formula & space group & case & functional & remark & result & measured \\
\hline
Mg4Ti3O10 & Pbca & - & hybrid DFT (HSE06) & - & volume 9.9 Å³ per atom & - \\
LuIrSi & Pnma & electron transport & r2SCAN + spin-orbit coupling & The undoped crystal's own electrons and holes change the coefficient by 10 μV/K or more up to 10²¹ per cm³ at 300 K, up to 10²¹ at 600 K and up to 10²¹ at 900 K, and the second set's often at heavier doping and lower temperature too. Those values hang on the overlap, and on giving electrons and holes the same relaxation time. HSE06 gives these bands no gap & Seebeck coefficient at 900 K (doping 1e+18 per cm³) -12 μV/K; Seebeck coefficient at 900 K (doping 1e+19 per cm³) -12 μV/K; Seebeck coefficient at 900 K (doping 1e+20 per cm³) -12 μV/K; Seebeck coefficient at 900 K (doping 1e+21 per cm³) -13 μV/K & - \\
In$_3$Al$_3$PSb$_5$ & P3m1 & - & DFT (r2SCAN) & - & lowest optical phonon at the zone centre (negative if imaginary) 26.94 cm⁻¹ & - \\
BaAuBi$_3$ & Pmn2$_1$ & - & r2SCAN+rVV10 & - & absorption of a small sphere in water (400 to 700 nm) 16 μm²/μm³; absorption of a small sphere in water (700 to 1350 nm) 5.0 μm²/μm³ & - \\
Hf2TiSe3Te3 & P3m1 & +4.5% uniaxial strain along [11-20] & DFT (LDA) & - & density of states within about 0.2 eV of the Fermi level 0.286 states/eV per atom & - \\
V4Cr3Ni & Pmmm & - & DFT (r2SCAN) & metallic, and in good metals electrons carry most of the heat & bulk over shear modulus 1.85; longitudinal sound speed 6.04 km/s; transverse sound speed 3.38 km/s; mean sound speed 3.76 km/s; Debye temperature 482 K; minimum lattice thermal conductivity 1.3 W/(m K) & - \\
SrSn$_3$Sb$_4$ & Pnma & - & r2SCAN+rVV10 & - & reflectance (450 nm) 56 %; reflectance (550 nm) 53 %; reflectance (633 nm) 51 %; reflectance (650 nm) 51 % & - \\
roquesite (CuInS$_2$) & - & - & B3LYP & - & calculated smallest direct gap 1.427 eV & band gap = 1.57 eV \\
ErAlGe & Cmcm & - & DFT (r2SCAN) & - & field gradient Vzz (Al) -2.14 ×10²¹ V/m²; field gradient's asymmetry (Al) 0.27; quadrupole coupling size (Al) 7.58 MHz; highest NQR line (Al) 2.24 MHz; field gradient Vzz (Ge) 6.03 ×10²¹ V/m²; field gradient's asymmetry (Ge) 0.38 & - \\
VCo$_2$B$_4$ & Immm & - & DFT (r2SCAN) & - & interband ε2 (3 eV) 14; interband ε2 (5 eV) 10 & - \\
Sb$_2$Te$_3$ & P$\bar{3}$m1 & under uniaxial strain of +3% in the [1$\bar{1}$00] direction & TASK & - & calculated smallest direct gap 0.483 eV & - \\
CsGdTe4 & P4/nbm & - & r2SCAN+rVV10 & - & gap slope with pressure -26.2 meV/GPa; calculated gap slope with log volume 0.77 eV; calculated least direct gap slope with log volume 1.55 eV; log moment slope with log volume 0.01; hydrostatic bulk modulus 29.2 GPa & - \\
F$\bar{4}$3m CdTe(110) deposited on Cmc2$_1$ BaMgF$_4$(010) & - & - & r2SCAN+rVV10 & - & work of separation 0.177 J/m²; shortest distance across 2.58 Å; interface dipole 0.173 eV & - \\
Rb$_2$SrSn$_2$Se$_4$ & C2/m & - & hybrid DFT (HSE06) & - & calculated band gap 1.18 eV & - \\
RuIr$_3$ & Pm$\bar{3}$m & - & DFT-PBEsol & - & bulk modulus 381 GPa & Ir0.75Ru0.25 (alloy, Fm-3m): bulk modulus = 332 GPa (X-ray diffraction in a diamond anvil cell) \\
Pd$_8$In$_2$Bi & C2/m & - & DFT (r2SCAN) & - & quadrupole coupling size (Bi) 224 MHz; highest NQR line (Bi) 37.1 MHz & - \\
CoNi & P$\bar{6}$m2 & - & DFT (r2SCAN) & - & shear modulus 101 GPa; Young's modulus 263 GPa; Poisson ratio 0.31; density 9.22 g/cm³; universal anisotropy index 0.20 & CoNi (fcc, Fm-3m): shear modulus = 69.6 GPa, Young's modulus = 183.4 GPa (tensile test) \\
P6/mmm ThIr5(10-10) on Pmc21 InGaN2(010) [wurtzite (10-10)] & - & - & r2SCAN+rVV10 & - & shortest distance across 2.29 Å; interface dipole -1.01 eV & - \\
BaSrMgAsP & Cmc2$_1$ & - & r2SCAN+rVV10 & without LO-TO splitting & top optical phonon 283 cm⁻¹ & - \\
Sn$_5$Si$_2$C & P3m1 & at 8 GPa & DFT (r2SCAN) & - & lattice constant a 4.005 Å; lattice constant c 13.55 Å; density 5.839 g/cm³; mean distance to the nearest neighbour 2.342 Å; shortest distance from C to its first shell of neighbours 1.871 Å; longest distance from C to its first shell of neighbours 1.871 Å & - \\
Zr2Co2In & P4/mbm & - & DFT (r2SCAN) & - & thermal expansion at 300 K (a) 8.6 ppm/K; thermal expansion at 300 K (b) 8.6 ppm/K; thermal expansion at 300 K (c) 10.5 ppm/K & - \\
ordered HfPtS$_{1.5}$Se$_{2.5}$ & P3m1 & at 2 GPa & r2SCAN+D3(BJ) & - & calculated smallest direct gap 1.056 eV & - \\
largely disordered MgPt on an Al$_2$O$_3$ substrate, interfacial oxygen 4.5 nm⁻² & - & - & DFT (r2SCAN) & a learned potential made the glass & work function of the parted electrode 3.900 eV & - \\
FeCoSi & P$\bar{6}$2m & - & DFT (r2SCAN) & - & bulk modulus 204 GPa & - \\